{"formula": "CsAlMo2O8", "sg": "P-3m1", "xc": "r2SCAN", "remark": "without LO-TO splitting", "top zone-centre optical mode [cm⁻¹]": 1015}
{"formula": "ordered K₃Sb₃.₅As₃.₅", "sg": "P3", "xc": "PBE", "density ρ [g cm⁻³]": 3.21, "formation energy with respect to competing phases [meV/atom]": 17, "atomisation energy per atom [eV/atom]": 2.55}
{"formula": "half-Heusler titanium cobalt antimonide", "sg": "F4̄3m", "xc": "WC", "mean atomic volume [A^3/atom]": 16}
{"formula": "CoSeO₃·H₂O", "sg": "P1̄", "xc": "r²SCAN+U", "density ρ [g cm⁻³]": 3.24}
{"formula": "rock-salt tin(II) telluride", "sg": "Fm3̄m", "xc": "PBEsol", "a [Å]": 6.279, "density ρ [g cm⁻³]": 6.607, "average distance from each atom to its closest neighbor [Å]": 3.140, "average distance from Te to its 6 nearest neighbors [Å]": 3.140, "measured": "a = 6.328 Å, density = 6.15 g/cm³ (solid at the melting point)"}
{"formula": "β-lead(II) phosphate", "xc": "r²SCAN+rVV10", "lowest optical phonon frequency at Γ [cm⁻¹]": -20, "highest Γ-point phonon frequency including LO–TO splitting [cm⁻¹]": 1103}
{"formula": "CuNi₃O₄", "sg": "Pm3̄m", "xc": "r2SCAN", "density ρ [g cm⁻³]": 6.96, "formation energy with respect to competing phases [meV/atom]": 46, "atomisation energy per atom [eV/atom]": 4.67, "total DOS at the Fermi energy [per eV per atom]": 0.19}
{"formula": "AuCu₃Sn₄", "sg": "P3̄m1", "case": "point defect Ge(Sn) (next to 3 Au and 3 Cu), Ge doping level: 6.25%", "xc": "PBEsol", "a [Å]": 4.156, "cell parameter along the c axis [Å]": 10.21, "average distance from the dopant site to its 6 nearest neighbors [Å]": 2.660, "atomic volume change ΔΩ/Ω_0 [%]": -1.005}
{"formula": "Cu₂Th₉P₂O₁₆", "sg": "R3̄m", "xc": "r2SCAN", "mean atomic volume [A^3/atom]": 15}
{"formula": "Lu₂Fe₃Si", "sg": "R3̄m", "xc": "r2SCAN", "net magnetic moment μ [μ_B/atom]": 0.0}
{"formula": "Cu₂InCrS₄", "sg": "Cm", "case": "element: Cr", "xc": "PBEsol+U+V", "mean U_LR [eV]": 6.86, "metal–ligand Hubbard ⟨V⟩ (LR) [eV]": 0.44, "d-projected weight at the valence-band maximum (VBM) within PBEsol+U+V [%]": 40}
{"formula": "SrCu₂O₂", "sg": "I4₁/amd", "case": "gap: HSE06, wavelength: 589, thickness: 500", "xc": "r²SCAN with independent particles and HSE06's gap", "ε_∞ (IPA)": 4.96}
{"formula": "LiSrBi", "sg": "Pnma", "xc": "r²SCAN+rVV10", "mean atomic volume [A^3/atom]": 29}
{"formula": "Zr₂TiN", "sg": "P6₃/mmc", "xc": "r2SCAN", "density ρ [g cm⁻³]": 6.036, "average distance from each atom to its closest neighbor [Å]": 2.475, "a [Å]": 3.203, "cell parameter along the c axis [Å]": 15.13, "avg. NN distance at the Ti site (12 neighbors) [Å]": 3.139}
{"formula": "MgPt2Al2", "sg": "P-3m1", "xc": "PBEsol", "net magnetic moment μ [μ_B/atom]": 0.0}
{"formula": "Cs2CdTcCl6", "sg": "Fm-3m", "xc": "r2SCAN", "formation energy [eV/atom]": -1.5}
{"formula": "Li₂CuSn", "sg": "F4̄3m", "xc": "PBEsol", "mean atomic volume [A^3/atom]": 15, "measured": "volume = 15.49 Å³/atom (diffraction)"}
{"formula": "NaPr₂OsO₆", "sg": "P2₁/c", "xc": "r2SCAN", "largest altermagnetic band splitting [eV]": 0.07, "mean altermagnetic band splitting [eV]": 0.014, "energy of the lowest non-altermagnetic order relative to the lowest altermagnetic order [meV per magnetic atom]": -0.5}
{"formula": "cubic cadmium peroxide", "xc": "r2SCAN", "bulk modulus B_0 [GPa]": 127}
{"formula": "zinc-blende GaSb", "sg": "F-43m", "case": "+2.25% uniaxial strain along [111]", "xc": "PBE", "computed electronic band gap [eV]": 0.0, "measured": "unstrained GaSb (sphalerite, F-43m): band gap = 0.7 eV"}
{"formula": "NaSi₂BO₆", "sg": "I4₁/a", "xc": "r2SCAN", "net magnetic moment μ [μ_B/atom]": 0.0}
{"formula": "L12 PdAu₃ (111)", "case": "7.0 Å thick layer", "xc": "PBE", "electron work function [eV]": 5.3}
{"formula": "SnGe₂P₄", "sg": "I4̄", "xc": "HSE06", "computed direct gap E_g^dir [eV]": 1.37}
{"formula": "Zr₂MoAl", "sg": "Fm3̄m", "xc": "PET-OMAD", "thermal pressure coefficient at 300 K from a machine-learning potential [MPa/K]": 3.22}